Simulation summary

intermetallic Sc₂CoZn in No. 123; r²SCAN; shear modulus G 53 GPa; Young modulus 132 GPa
Ag₂CdSeSiTe₃ in No. 8; r²SCAN; shear modulus G 15 GPa; Young modulus 39 GPa
Tb in R-3m; r²SCAN; shear modulus G 26.5 GPa; Young modulus 64.8 GPa; Poisson's coefficient ν 0.23; density 8.11 g/cm^3; modulus of hydrostatic compression 39.4 GPa; universal anisotropy index A^U 0.25; vs lab value: Tb (P63/mmc): shear modulus = 22.1 GPa (CRC handbook value), Young's modulus = 57.4 GPa, density = 8.234 g/cm³ (given as specific gravity); Tb (α, P63/mmc): Poisson's ratio = 0.261 (298 K); Tb (α, hcp, P63/mmc): bulk modulus = 39.9 GPa (isothermal)
Ba6Hf3TaMoTcO18 in Pm; r²SCAN; shear modulus G 106 GPa; Young modulus 263 GPa
NiBeSi in Pnma; r²SCAN; shear modulus G 98 GPa; Young modulus 249 GPa
IK₃O₂ in No. 123; r2SCAN+rVV10; shear modulus G 15 GPa; Young modulus 38 GPa
Sc2V3Si4 in P21/c; r²SCAN; shear modulus G 110 GPa; Young modulus 261 GPa; Poisson's coefficient ν 0.19; density 4.42 g/cm^3; modulus of hydrostatic compression 138 GPa; universal anisotropy index A^U 0.10
NbNi4Al5 in P4/mmm; r²SCAN; shear modulus G 90.1 GPa; Young modulus 230 GPa; Poisson's coefficient ν 0.28; density 6.05 g/cm^3; modulus of hydrostatic compression 171 GPa; universal anisotropy index A^U 0.73
zirconium monoarsenide (ZrAs) in No. 160; GGA-PBEsol; shear modulus G 70 GPa; Young modulus 178 GPa
Zr₆PtSe₂ (zirconium platinum selenide) in No. 189; r²SCAN; shear modulus G 63.2 GPa; Young modulus 163 GPa; Poisson's coefficient ν 0.29; density 8.23 g/cm^3; modulus of hydrostatic compression 131 GPa; universal anisotropy index A^U 0.03
intermetallic Sr₃Ir₄Zn₂ in No. 12; r²SCAN; shear modulus G 33.8 GPa; Young modulus 90.0 GPa; Poisson's coefficient ν 0.33; density 9.52 g/cm^3; modulus of hydrostatic compression 86.3 GPa; universal anisotropy index A^U 2.2
Na2Pb2Te3 in R-3m; r2SCAN+rVV10; shear modulus G 17 GPa; Young modulus 43 GPa
intermetallic Ti₃VRh₁₂ in No. 123; r²SCAN; shear modulus G 148 GPa; Young modulus 373 GPa; Poisson's coefficient ν 0.26; density 10.7 g/cm^3; modulus of hydrostatic compression 259 GPa; universal anisotropy index A^U 0.45
Cd₃Cu₂Rb₁₀Sb₂Sn₃ in No. 63; r²SCAN; shear modulus G 7 GPa; Young modulus 18 GPa
AlTa₂O₆ (aluminum tantalum oxide) in No. 14; r²SCAN; shear modulus G 125 GPa; Young modulus 321 GPa
Be3N2 in P63/mmc; r2SCAN+rVV10; shear modulus G 190 GPa; Young modulus 445 GPa
zinc-blende GaAs in F-43m; r²SCAN; shear modulus G 47.7 GPa; Young modulus 117 GPa; Poisson's coefficient ν 0.23; density 5.28 g/cm^3; modulus of hydrostatic compression 72.4 GPa; universal anisotropy index A^U 0.43; vs lab value: shear modulus = 48.7 GPa, Young's modulus = 119 GPa (single crystal), Poisson's ratio = 0.24, density = 5.3165 g/cm³ (300 K), bulk modulus = 75.5 GPa (300 K, adiabatic)
Ni₂Se (nickel selenide) in No. 63; r2SCAN+rVV10; shear modulus G 33.5 GPa; Young modulus 82.3 GPa; Poisson's coefficient ν 0.23; density 7.08 g/cm^3; modulus of hydrostatic compression 45.3 GPa; universal anisotropy index A^U 1.8
Cs₂O₂₅S₈ in No. 2; r2SCAN+rVV10; shear modulus G 6 GPa; Young modulus 15 GPa
Ir₂OsO₆ (iridium osmium oxide) in No. 60; r²SCAN; shear modulus G 98 GPa; Young modulus 260 GPa
CuMgRhF6 in P42nm; r²SCAN; shear modulus G 27.7 GPa; Young modulus 76.4 GPa; Poisson's coefficient ν 0.38; density 4.75 g/cm^3; modulus of hydrostatic compression 104 GPa; universal anisotropy index A^U 2.0
Ti13Rh8Al9 in R3m; r²SCAN; shear modulus G 92.9 GPa; Young modulus 233 GPa; Poisson's coefficient ν 0.26; density 6.07 g/cm^3; modulus of hydrostatic compression 159 GPa; universal anisotropy index A^U 0.01
intermetallic Co₅Pt₂ in No. 12; r²SCAN; shear modulus G 82.6 GPa; Young modulus 220 GPa; Poisson's coefficient ν 0.33; density 13.2 g/cm^3; modulus of hydrostatic compression 218 GPa; universal anisotropy index A^U 1.7
InAlSn2 in P4/mmm; r²SCAN; shear modulus G 6.7 GPa; Young modulus 19.3 GPa; Poisson's coefficient ν 0.43; density 6.41 g/cm^3; modulus of hydrostatic compression 46.6 GPa; universal anisotropy index A^U 1.5
intermetallic CaIr₂In₇ in No. 139; r²SCAN; shear modulus G 31.3 GPa; Young modulus 82.7 GPa; Poisson's coefficient ν 0.32; density 8.95 g/cm^3; modulus of hydrostatic compression 77.0 GPa; universal anisotropy index A^U 0.23
Mn3AsPo2 in I4/mmm; r2SCAN+rVV10; shear modulus G 15 GPa; Young modulus 37 GPa
intermetallic ScTaAl₄ in No. 216; r²SCAN; shear modulus G 104 GPa; Young modulus 246 GPa; Poisson's coefficient ν 0.18; density 5.58 g/cm^3; modulus of hydrostatic compression 127 GPa; universal anisotropy index A^U 0.02
CsKAuSb in P21/m; r2SCAN+rVV10; shear modulus G 8.1 GPa; Young modulus 21.5 GPa; Poisson's coefficient ν 0.32; density 5.56 g/cm^3; modulus of hydrostatic compression 18.9 GPa; universal anisotropy index A^U 2.4
Ba₃Fe₂TiO₈ (barium iron titanium oxide) in No. 40; r2SCAN+U; shear modulus G 62 GPa; Young modulus 156 GPa
MgCoGe2O6 in C2/c; r2SCAN+U; shear modulus G 66 GPa; Young modulus 170 GPa
CCa₂F₂N₂ in No. 164; r²SCAN; shear modulus G 19.9 GPa; Young modulus 55.1 GPa; Poisson's coefficient ν 0.39; density 2.66 g/cm^3; modulus of hydrostatic compression 79.5 GPa; universal anisotropy index A^U 3.5
intermetallic SrAgAl in No. 14; r²SCAN; shear modulus G 16.9 GPa; Young modulus 44.7 GPa; Poisson's coefficient ν 0.32; density 4.77 g/cm^3; modulus of hydrostatic compression 41.5 GPa; universal anisotropy index A^U 1.2